Calculated properties

We ran r²SCAN on Zr$_{2}$VPd$_{9}$ (P4/mmm, tetragonal) and found that its convex hull distance ΔE$_{hull}$ is 3 meV/atom, its atomisation energy per atom is 5.07 eV atom⁻¹, its DOS at E$_{F}$ is 0.25 per eV per atom, its unenhanced Sommerfeld coefficient γ is 7.0 mJ/(mol K²) and its density ρ is 10.59 g/cm3. When CaMg6Zn6 (P6/mmm) is calculated with r²SCAN, the convex hull distance ΔE$_{hull}$ is 24 meV/atom, the atomisation energy per atom is 1.77 eV atom⁻¹, the DOS at E$_{F}$ is 0.30 per eV per atom, the unenhanced Sommerfeld coefficient γ is 9.2 mJ/(mol K²) and the density ρ is 3.97 g/cm3. When MgTiFe$_{4}$ (F-43m, cubic) is calculated with PBEsol+DMFT, the γ is 91.14 mJ/(mol K²). Experimentally, RuAl2 (orthorhombic TiSi2 type, Fddd) has a heat capacity of 62.01 J/(mol K) (ceramic, 300 K, laser flash). We ran PBEsol on RuAl2 (Pnma) and found that its lowest zone-center optical phonon frequency (negative if imaginary) is 85.37 cm-1, its average linear CTE at 300 K is 9.531 ×10⁻⁶ K⁻¹, its Grüneisen constant γ at 300 K is 1.866, its heat capacity at constant pressure (300 K) is 67.35 J/(mol K) and its third-law entropy at 298.15 K is 72.84 J/(mol K). We ran r²SCAN on Gd$_{3}$OsO$_{7}$ (Amm2, orthorhombic) and found that its Cv (T = 50 K) is 47 J/(mol K), its Cv (T = 100 K) is 104 J/(mol K), its Cv (T = 200 K) is 182 J/(mol K), its Cv (T = 298 K) is 220 J/(mol K), its Cv (T = 600 K) is 257 J/(mol K) and its Cv (T = 1000 K) is 268 J/(mol K). We ran PBEsol+DMFT on TiTaFeRh (F-43m) and found that its γ is 24.112 mJ/(mol K²). When a-Hf$_{0.78}$Al$_{0.22}$O$_{x}$ is calculated with r²SCAN+rVV10 (remark: a learned potential made the glass), the S$_{vib}$(300 K) is 2.26 k_B per atom and the zero-point energy is 72.2 meV/atom. We ran PBEsol+DMFT on Mg$_{2}$Rh$_{2}$P (P4/mbm, tetragonal) and found that its γ is 5.430 mJ/(mol K²). We ran PBEsol+DMFT on La$_{2}$NiN$_{2}$ (Fmmm, orthorhombic) and found that its γ is 1.220 mJ/(mol K²). When Zr4CoC2 (Cmcm) is calculated with r²SCAN, the convex hull distance ΔE$_{hull}$ is 81 meV/atom, the atomisation energy per atom is 6.74 eV atom⁻¹, the DOS at E$_{F}$ is 0.41 per eV per atom, the unenhanced Sommerfeld coefficient γ is 6.72 mJ/(mol K²) and the density ρ is 6.76 g/cm3. We ran r²SCAN on Ag$_{2}$BeSnS$_{4}$ (I-42m, tetragonal) and found that its lattice vibrational entropy at 50 K is 48.8 J/(mol K), its lattice vibrational entropy at 100 K is 105.6 J/(mol K), its lattice vibrational entropy at 200 K is 197.6 J/(mol K), its lattice vibrational entropy at 298 K is 264.0 J/(mol K), its lattice vibrational entropy at 600 K is 395.2 J/(mol K) and its lattice vibrational entropy at 1000 K is 495.2 J/(mol K). We ran r²SCAN on Y2CuGe4O12 (P-1) and found that its lattice vibrational entropy at 50 K is 25 J/(mol K), its lattice vibrational entropy at 100 K is 95 J/(mol K), its lattice vibrational entropy at 200 K is 243 J/(mol K), its lattice vibrational entropy at 298 K is 369 J/(mol K), its lattice vibrational entropy at 600 K is 646 J/(mol K) and its lattice vibrational entropy at 1000 K is 872 J/(mol K). We ran PBEsol+DMFT on a (100) thin film of ScFeSi (approximately 10 Å thick, indexed in the unit cell of the ordered structure) and found that its γ is 11.667 mJ/(mol K²). When Sc$_{3}$TiP$_{2}$ (P6$_{3}$/mmc, hexagonal) (pressure: 6 GPa) is calculated with PBEsol+DMFT, the γ is 7.476 mJ/(mol K²). We ran ab initio molecular dynamics (r²SCAN, at a learned potential's melting point) on ZrZn (Pm-3m, cubic) and found that its latent heat of fusion (AIMD) is 41.6 kJ/mol, its relative volume change upon fusion is 4.8 %, its solid-phase volume V$_{s}$ at the calculated T$_{m}$ (AIMD) is 19.23 Å^3/atom, its melt density from ab initio molecular dynamics at the calculated melting temperature is 6.45 g/cm3, its mean self-diffusion coefficient D of the liquid at the calculated melting temperature from ab initio molecular dynamics is 0.9 10⁻⁵ cm²/s and its DFT-MD melt DOS(E$_{F}$) at the computed melting point is 0.84 per eV and atom. We ran r²SCAN on VMn$_{2}$Pd$_{9}$ (P4/mmm, tetragonal) and found that its convex hull distance ΔE$_{hull}$ is 6 meV/atom, its atomisation energy per atom is 4.34 eV atom⁻¹, its DOS at E$_{F}$ is 0.73 per eV per atom, its unenhanced Sommerfeld coefficient γ is 20.6 mJ/(mol K²) and its density ρ is 10.5 g/cm3. We ran r²SCAN on CaLaCo$_{4}$Si$_{2}$ (P-6m2, hexagonal) and found that its convex hull distance ΔE$_{hull}$ is 82 meV/atom, its atomisation energy per atom is 4.63 eV atom⁻¹, its DOS at E$_{F}$ is 0.59 per eV per atom, its unenhanced Sommerfeld coefficient γ is 11.12 mJ/(mol K²) and its density ρ is 5.34 g/cm3. We ran r²SCAN on AgS2 (Pa-3) and found that its lowest zone-center optical phonon frequency (negative if imaginary) is 67.45 cm-1, its average linear CTE at 300 K is 15.54 ×10⁻⁶ K⁻¹, its Grüneisen constant γ at 300 K is 1.573, its heat capacity at constant pressure (300 K) is 71.07 J/(mol K) and its third-law entropy at 298.15 K is 104.73 J/(mol K). When Cs$_{2}$RbBi$_{2}$Ta$_{3}$O$_{12}$ (P2$_{1}$/m, monoclinic) is calculated with r²SCAN+rVV10, harmonic, the r2SCAN first phonon gap ω$_{top}$/ω$_{bottom}$ (no gap = 1) is 1.01, the E$_{ZPE}$ (r2SCAN) is 55.4 meV/atom and the phonon entropy at 298 K calculated with r2SCAN is 560 J/(mol K). When ScAu3Al7 (R-3c) is calculated with r²SCAN, the convex hull distance ΔE$_{hull}$ is 31 meV/atom, the atomisation energy per atom is 4.08 eV atom⁻¹, the DOS at E$_{F}$ is 0.19 per eV per atom, the unenhanced Sommerfeld coefficient γ is 5.0 mJ/(mol K²), the density ρ is 7.16 g/cm3 and the formation enthalpy with spin-orbit coupling is -0.532 eV atom⁻¹. When CaRh$_{6}$Ge$_{3}$Si (P-6m2, hexagonal) is calculated with r²SCAN, the convex hull distance ΔE$_{hull}$ is 0.0 meV/atom, the atomisation energy per atom is 5.44 eV atom⁻¹, the DOS at E$_{F}$ is 0.40 per eV per atom, the unenhanced Sommerfeld coefficient γ is 10.3 mJ/(mol K²) and the density ρ is 9.02 g/cm3. When Cs$_{3}$Be$_{2}$F$_{8}$ (R-3m, rhombohedral) is calculated with r²SCAN, the convex hull distance ΔE$_{hull}$ is 48 meV/atom, the atomisation energy per atom is 4.32 eV atom⁻¹, the DOS at E$_{F}$ is 0.97 per eV per atom, the unenhanced Sommerfeld coefficient γ is 29.8 mJ/(mol K²) and the density ρ is 3.98 g/cm3. We ran r²SCAN+rVV10 on Ba$_{2}$GaTeSe$_{5}$ (Cmc2$_{1}$, orthorhombic) and found that its convex hull distance ΔE$_{hull}$ is 73 meV/atom, its atomisation energy per atom is 3.87 eV atom⁻¹, its DOS at E$_{F}$ is 0.06 per eV per atom, its unenhanced Sommerfeld coefficient γ is 1.35 mJ/(mol K²), its density ρ is 5.42 g/cm3 and its formation enthalpy with spin-orbit coupling is -1.256 eV atom⁻¹. When CaZn$_{9}$In$_{2}$ (R-3m, rhombohedral) is calculated with r²SCAN, the convex hull distance ΔE$_{hull}$ is 88 meV/atom, the atomisation energy per atom is 1.79 eV atom⁻¹, the DOS at E$_{F}$ is 0.33 per eV per atom, the unenhanced Sommerfeld coefficient γ is 9.2 mJ/(mol K²) and the density ρ is 6.89 g/cm3. We ran r²SCAN+rVV10 on PrYbSe$_{3}$ (Cmcm, orthorhombic) (remark: 4f levels left out) and found that its DOS at E$_{F}$ is 0.30 per eV per atom, its unenhanced Sommerfeld coefficient γ is 3.50 mJ/(mol K²), its density ρ is 6.93 g/cm3, its total magnetization excluding the 4f moments of praseodymium is 0.00 μB per formula unit and its formation enthalpy with spin-orbit coupling is -2.070 eV atom⁻¹. We ran r²SCAN+rVV10 on BaAgAuSnSe4 (C2) and found that its Cv (T = 50 K) is 103.2 J/(mol K), its Cv (T = 100 K) is 155.2 J/(mol K), its Cv (T = 200 K) is 185.6 J/(mol K), its Cv (T = 298 K) is 192.8 J/(mol K), its Cv (T = 600 K) is 197.6 J/(mol K) and its Cv (T = 1000 K) is 199.2 J/(mol K). We ran PBEsol+DMFT at 600 K with a fixed double counting on V3AlC2 (P63/mmc) and found that its DMFT magnetic-ion character of the band-edge states (lesser of the two edge values, 0 if there is no gap or a broad band defines it) is 0.00 % and its electronic heat capacity coefficient by DMFT is 8.04 mJ/(mol K²). When Sc$_{2}$Mg$_{3}$AgAu$_{2}$ (P-4m2, tetragonal) is calculated with r²SCAN, the convex hull distance ΔE$_{hull}$ is 56 meV/atom, the atomisation energy per atom is 3.36 eV atom⁻¹, the DOS at E$_{F}$ is 0.50 per eV per atom, the unenhanced Sommerfeld coefficient γ is 9.36 mJ/(mol K²), the density ρ is 7.31 g/cm3 and the formation enthalpy with spin-orbit coupling is -0.515 eV atom⁻¹. We ran PBEsol+DMFT on Ti$_{2}$FeCo$_{2}$ (Immm, orthorhombic) (-2% [001] uniaxial strain) and found that its γ is 33.375 mJ/(mol K²). We ran r²SCAN on AgInSe2 (R-3m) and found that its Cv (T = 50 K) is 53.6 J/(mol K), its Cv (T = 100 K) is 82.4 J/(mol K), its Cv (T = 200 K) is 94.8 J/(mol K), its Cv (T = 298 K) is 97.6 J/(mol K), its Cv (T = 600 K) is 99.2 J/(mol K) and its Cv (T = 1000 K) is 99.6 J/(mol K). Experimentally, Ni3In (P63/mmc) has a Sommerfeld coefficient of 51.6 mJ/(mol K²) (with the phonons' share taken from Ni₃Sn, at a low temperature, from the heat capacity, on a sintered polycrystal). We ran PBEsol+DMFT on hexagonal Ni$_{3}$In (+3% isotropic strain within the (11-20) plane) and found that its γ is 25.840 mJ/(mol K²). When SrCa$_{5}$Bi$_{6}$ (P2/m, monoclinic) is calculated with r²SCAN+rVV10, the convex hull distance ΔE$_{hull}$ is 81 meV/atom, the atomisation energy per atom is 3.23 eV atom⁻¹, the DOS at E$_{F}$ is 0.27 per eV per atom, the unenhanced Sommerfeld coefficient γ is 7.6 mJ/(mol K²), the density ρ is 6.86 g/cm3 and the formation enthalpy with spin-orbit coupling is -0.870 eV atom⁻¹.